## Hf3Ni2Si3 (Cmcm)
r²SCAN results
zero-point volume expansion: 0.41 % of volume
volume V at T = 300 K: 15.19 Å^3/atom
density at 300 K: 10.07 g/cm³
bulk modulus K0 in the static approximation: 179 GPa
inverse compressibility at 0 K: 176 GPa
inverse compressibility at 300 K: 173 GPa
measured: volume = 15.35 Å³/atom (diffraction), density = 9.97 g/cm³ (orthorhombic, X-ray density, X-ray diffraction)